When trigonal Rb3Na(BO3)2 (space group P-3m1) is calculated with r2SCAN meta-GGA, the formation energy per atom is -2.0 eV/atom.

We ran r2SCAN meta-GGA on rhombohedral Zr2V3Fe intermetallic (space group R-3m) and found that its volume dependence of the magnetic moment, ∂ln m/∂ln V is 5.42 and its bulk modulus −V(∂P/∂V) is 116 GPa.

We ran r2SCAN meta-GGA on monoclinic Zr2Mo3Si4 (zirconium molybdenum silicide) (space group P2_1/c) and found that its width of the photon-energy range with hyperbolic dispersion is 0.00 eV and its average imaginary part of the interband relative permittivity (800–2500 nm) is 43.

We ran r2SCAN meta-GGA on Ti3Si (space group Fm-3m) and found that its Debye temperature from elastic wave velocities is 463.8 K.

When monoclinic Li3OsH7 (lithium osmium hydride) (space group Cm) is calculated with r2SCAN meta-GGA, the formation energy per atom is -0.4 eV/atom.

When K8SnSb4 (space group Fd-3m) is calculated with HSE06 hybrid DFT, the calculated lowest direct bandgap is 0.85 eV and the calculated band-gap energy (incl. SOC) is 0.66 eV.

We ran r2SCAN meta-GGA on monoclinic EuSn(PO4)2 (space group C2/m) and found that its mean Bader basin volume V_Bader of Eu is 19.5 Å^3, its mean Bader basin volume V_Bader of Sn is 9.5 Å^3, its mean Bader basin volume V_Bader of P is 2.8 Å^3 and its mean Bader basin volume V_Bader of O is 15.5 Å^3.

When triclinic AsTeS2 (space group P1) is calculated with r²SCAN and r²SCAN+rVV10, the high-frequency dielectric constant ε∞ is 7.81, the vibrational part of the static dielectric constant is 1.62, the refractive index (RI) is 2.79, the Δn is 0.762, the reflectivity below the band gap is 0.224 and the electronic polarizability is 19.3 Å³ per formula unit.

When monoclinic Sr8Ir2In intermetallic (space group C2/m) is calculated with r2SCAN meta-GGA, the formation energy per atom is -0.2 eV/atom.

We ran r²SCAN+U on CoB4O7 (space group Cmcm) and found that its mean Bader basin volume V_Bader of Co is 9.6 Å^3, its mean Bader basin volume V_Bader of B is 1.2 Å^3 and its mean Bader basin volume V_Bader of O is 10.9 Å^3.

When YAl3Cl12 (space group P3112) is calculated with r²SCAN+rVV10, the hull distance is 39 meV per atom, the cohesive energy is 3.99 eV/atom and the density ρ is 2.09 g cm⁻³.

We ran r2SCAN meta-GGA on orthorhombic Mg5Pd6P (magnesium palladium phosphide) (space group Cmmm) and found that its volume is 15 Å3/atom.

When Ti2Mn2FeAl (space group Cmcm) is calculated with r2SCAN meta-GGA, the maximum atomic magnetic moment μ_max is 2.85 μ_B, the μ0M is 0.66 T and the magnitude of the spin polarization at the Fermi level is 15 %.

We ran r²SCAN+rVV10 on the Pt (111)/monolayer ZrSe2 contact (remark: the sheet didn't stay whole) and found that its unrelaxed W_sep is 1.374 J/m2, its interlayer distance is 2.414 Å, its contact work function is 5.832 eV and its change in E_vac after adding the 2D layer is -0.710 eV.

When CuAu-I-type MnPt is calculated with MS2, the spin magnetic moment of Mn is 3.85 μ_B. Measurements on it find an ordered moment of 4.3 μB (powder, for Mn, 295 K, neutron diffraction).

When orthorhombic ErAsSe (space group Pnma) (temperature: 300 K) is calculated with r2SCAN meta-GGA, the frequency ω at which the normalized cumulative κL reaches 50% is 79 cm⁻¹ and the frequency ω at which the normalized cumulative κL reaches 90% is 144 cm⁻¹.

We ran r2SCAN meta-GGA on tetragonal AgTeSe2 (space group I4mm) and found that its ε2 at 0.5 eV excluding the intraband (Drude) term is 101, its ε2 at 0.75 eV excluding the intraband (Drude) term is 37, its ε2 at 1 eV excluding the intraband (Drude) term is 18, its ε2 at 1.25 eV excluding the intraband (Drude) term is 12, its ε2 at 1.5 eV excluding the intraband (Drude) term is 13 and its ε2 at 2 eV excluding the intraband (Drude) term is 30.

When triclinic Ti11O18 (titanium oxide) (space group P1) is calculated with r²SCAN+U, the electron effective mass at 17° from the normal to the ac plane is 2.6 mₑ, the effective mass of conduction electrons along a direction inclined 8° to the reciprocal lattice vector a* is 3.3 mₑ and the electron effective mass in a direction tilted 7 degrees from the c axis is 3.9 mₑ.

When the (110) surface of Pt5Ni4 (space group I4/mmm) (22.7 Å film) is calculated with r2SCAN meta-GGA, the surface formation energy is 2.0 J/m2.

When tetragonal CaNi2AlAs (calcium nickel aluminum arsenide) (space group I-4m2) is calculated with LAK, the mean density of states in a window of roughly ±0.2 eV centred on EF is 0.503 states/eV per atom.

We ran DFT (PBEsol) on orthorhombic In2GaAlAs4 (indium gallium aluminum arsenide) (space group Pmm2) and found that its volume is 25 Å3/atom.

We ran r2SCAN meta-GGA on tetragonal MgSnN2 (magnesium tin nitride) (space group I-42d) (temperature: 300 K) and found that its κL is 51 W m-1 K-1, its kL (no isotope scattering) is 57 W m-1 K-1, its polycrystalline lattice thermal conductivity (100 nm grain size) is 16 W m-1 K-1, its lattice heat diffusivity is 23 mm²/s, its heat capacity at constant volume (Cv) is 2.17 MJ/(m³ K) and its heat-capacity-weighted phonon–phonon linewidth in per cent of frequency is 0.34.

We ran r2SCAN meta-GGA on Sr2Ag4ZnIn3 (space group P-4m2) and found that its occupation n_4d per Ag atom is 9.8, its barycentre of the filled part of the Ag 4d band referenced to the Fermi energy is -5.09 eV, its occupation n_3d per Zn atom is 10, its barycentre of the filled part of the Zn 3d band referenced to the Fermi energy is -7.42 eV, its occupation n_5s per In atom is 1.5 and its barycentre of the filled part of the In 5s band referenced to the Fermi energy is -5.56 eV.

We ran r2SCAN meta-GGA on CuZnS2 (space group P-4m2) and found that its resistivity–mean free path product along the worst axis is 21.3 ×10⁻¹⁶ Ω m² and its current spin polarisation P is -3 %.